anatase TiO2 (space group I41/amd), +1.5% biaxial strain in the (110) plane | PBEsol | average volume per atom 11.5 Å^3/atom; vs experiment: unstrained TiO2 (I41/amd): volume 11.36 Å³/atom (diffraction)
tetragonal Ag₂InGaTe₄ (space group I4̄, tetragonal) | PBEsol | average volume per atom 31.4 Å^3/atom
orthorhombic YSCl (space group Pnma, orthorhombic) | r2SCAN+D4 | average volume per atom 23.8 Å^3/atom
hexagonal InN | r²SCAN | average volume per atom 15.6 Å^3/atom; vs experiment: volume 15.39 Å³/atom (diffraction)
trigonal Na₅HfNb₃O₁₂ (space group P3, trigonal) | r²SCAN | average volume per atom 12.4 Å^3/atom
β-ZrNCl, at 3 GPa | optB88-vdW | average volume per atom 16.5 Å^3/atom; vs experiment: ZrNCl (R-3m) at ambient pressure: volume 17.29 Å³/atom (diffraction)
PaRu2OsB (space group P4/mmm) | r²SCAN | average volume per atom 14.7 Å^3/atom
monoclinic NbNS (space group P2₁/m, monoclinic) | r2SCAN+rVV10 | average volume per atom 17.3 Å^3/atom